| crystal | symmetry | system | method | remark | result | observed |
|---|---|---|---|---|---|---|
| alpha-vanadium(V) oxide | Pmmn | +0.5% biaxial strain in the (001) plane | PBE0 | - | calculated band gap 4.11 eV | unstrained V2O5 (Pmmn): band gap = 2.06 eV (powder, diffuse reflectance) |
| BeW6O12 | R3 | - | GGA-PBEsol | - | net magnetization 0.00 Bohr magnetons per atom | - |
| cubic scandia | Ia-3 | Mg(Sc)–V(Sc) | r²SCAN | - | E_b (Mg(Sc)′ + V(Sc)^× → (Mg(Sc)-V(Sc))′, positive means attraction) 0.29 eV | - |
| CaLa2Cu2Zn2Si4 | Immm | - | r²SCAN | - | (ρλ)_max (worst transport axis) 111 ×10⁻¹⁶ Ω m² | - |
| Rb2PbMnCl6 | Fm-3m | - | r²SCAN+U+rVV10 shifted to the HSE06 gap | - | static refractive index n(0) 1.82; ε_∞ 3.30; n at 589 nm 1.86; Abbe number (ν_d) 23; direct absorption onset at α = 1 μm⁻¹ 4.28 eV; calculated energy difference ΔE (absorption onset minus band gap) 0.27 eV | - |
| LaMnC | P4/nmm | - | r²SCAN+rVV10 | - | principal EFG component V_zz at the La site -19.8 ×10²¹ V/m²; asymmetry parameter of the electric field gradient at La 0.00; magnitude of C_Q(La) 98.4 MHz; highest La NQR frequency 21.1 MHz; principal EFG component V_zz at the Mn site 3.47 ×10²¹ V/m²; asymmetry parameter of the electric field gradient at Mn 0.00 | - |
| CaYNi2In4 | Amm2 | - | r²SCAN | - | bulk modulus B_0 77 GPa | - |
| Ti2O3F2 | C2/c | - | PBE0 | - | calculated band gap 5.01 eV | - |
| Ta2Fe5GaB2 | P4/mbm | - | r²SCAN | - | heat of formation -0.26 eV atom⁻¹ | - |
| Bi(0001)/SnS2 monolayer | - | - | r²SCAN+rVV10 with HSE06 band edges | this method failed a lab check: a barrier's change between two contacts, against spectra | electron Schottky barrier 0.193 eV; hole Schottky barrier 2.271 eV | - |
| AsTeSe | C2/m | - | HSE | - | calculated band gap 0.43 eV | - |
| Pb3SnTe4 | Pm-3m | - | r²SCAN+rVV10 | - | convex hull distance ΔE_hull 5 meV/atom; cohesive energy 3.28 eV atom⁻¹; density ρ 7.72 g/cm³; energy of formation including the spin-orbit interaction -0.362 eV atom⁻¹ | - |
| Ag2CdNiO4 | P2/c | temperature: 600, bands: hse06, carriers: electrons, doping: 19 | perturbation theory (r²SCAN+U) | - | ion-clamped dielectric constant passed to AMSET 10.7 | - |
| YAlCO | P63mc | - | r²SCAN | signs depend on the cell's orientation | electronic part of the linear electro-optic coefficient r33 3.89 pm/V; electronic part of the linear electro-optic coefficient r51 -1.50 pm/V; electronic part of the linear electro-optic coefficient r13 -1.15 pm/V | - |
| Sc2BiTe | Pbcm | - | r²SCAN+rVV10 | - | plasma energy 3.00 eV; root-mean-square Fermi velocity 4.35 ×10⁵ m/s; ρλ 24.1 ×10⁻¹⁶ Ω m²; ω_p,min 2.55 eV; maximum plasma frequency 3.64 eV; product of bulk resistivity and mean free path (ρ_0λ) along the optimal axis 16.2 ×10⁻¹⁶ Ω m² | - |
| Ge2Si | P-3m1 | +0.75% biaxial strain in the (0001) plane | r²SCAN | - | strain energy per atom 1.344 meV/atom; average in-plane stress (tensile positive) 1.508 GPa | - |
| 2D heterostructure PbO/PtTe2 | - | - | HSE06 with r²SCAN's spin-orbit shift | - | calculated energy gap of the bottom layer 0.646 eV; calculated energy gap of the top layer 3.56 eV | - |
| YAG (YAG) | Ia-3d | - | r²SCAN | - | square root of the per-axis mean-square displacement (MSD) of Y at 0 K 0.034 angstrom; square root of the per-axis mean-square displacement (MSD) of Al at 0 K 0.042 angstrom; square root of the per-axis mean-square displacement (MSD) of O at 0 K 0.051 angstrom | - |
| chalcopyrite-type zinc silicon phosphide | - | at 2.5 GPa | r²SCAN | - | static dielectric constant 11.1 | ZnSiP2 (I-42d) at ambient pressure: static permittivity = 11.2 |
| HgSiSe | P3m1 | at 1 GPa | DFT-LDA | - | average DOS within approximately ±0.2 eV of the Fermi level 0.293 states/eV per atom; average electron speed at the Fermi level 8.393 10⁵ m/s | - |
| Cd4Zn2Se2Te3S | P1 | +1% biaxial strain in the (100) plane | GGA-PBEsol | - | lowest ω_opt(Γ) (< 0 if imaginary) 34.50 cm⁻¹ | - |
| VS2IBr | P-1 | - | vdW-DF3-opt2 | - | heat of formation -0.85 eV atom⁻¹ | - |
| TcH6F12 | R-3 | - | r²SCAN+rVV10 | - | heat of formation -1.84 eV atom⁻¹ | - |
| Ag2HgO4 | I41/a | - | r²SCAN shifted to the HSE06 gap | - | calculated energy difference ΔE (absorption onset minus band gap) 0.00 eV; direct absorption onset at α = 10 μm⁻¹ 2.67 eV; α at 589 nm (direct transitions only) 7.7 per μm; limiting efficiency of a 0.5-micrometre-thick solar cell based on the direct absorption spectrum 24.9 % | - |
| α-zirconium nitride bromide | - | at 300 K | r²SCAN+rVV10 | - | 100 × F_cubic/F_harmonic at classical thermal displacements 13; percent of heat-carrying phonon scattering due to four-phonon processes 19; percentage of lattice thermal conductivity from wave-like tunnelling 1 | - |
| Cu2Al3 | P-3m1 | - | DFT-LDA | - | average DOS within approximately ±0.4 eV of the Fermi level 0.249 states/eV per atom | - |
| rocksalt sodium chloride | - | - | GGA-PBEsol | of the electrons alone, at long wavelengths | refractive index 1.60; refractive index anisotropy (Δn) 0.000 | refractive index = 1.5434 (at 600 nm) |
| ScRhFeCd | F-43m | - | GGA-PBEsol | - | average DOS within approximately ±0.2 eV of the Fermi level 1.495 states/eV per atom; average electron speed at the Fermi level 1.431 10⁵ m/s; DOS spin polarization near E_F -78.12 %; isotropic shear modulus μ (Hill approximation) 31.38 GPa; VRH-averaged elastic modulus E 87.15 GPa; c11 141.0 GPa | - |
| HfRh2 | Cmmm | - | r²SCAN | - | ε_2^inter(3 eV) 21; ε_2^inter(5 eV) 13 | - |
| Nb12PtAl3 | Pmmm | - | r²SCAN | - | N(E_F) including spin-orbit coupling 1.09 per eV per atom; cohesive energy per atom with spin-orbit coupling (SOC) 6.07 eV atom⁻¹ | - |
| Ho2O2(CN2) | P-3m1 | electrons | HSE | - | thermopower S with 1e+18 carriers/cm³ at 600 K -548 uV/K; thermopower S with 1e+19 carriers/cm³ at 600 K -351 uV/K; thermopower S with 1e+20 carriers/cm³ at 600 K -169 uV/K; thermopower S with 1e+21 carriers/cm³ at 600 K -60 uV/K | - |
| WCr3Ni12 | P4/mmm | - | r²SCAN | - | heat of formation 0.02 eV atom⁻¹ | - |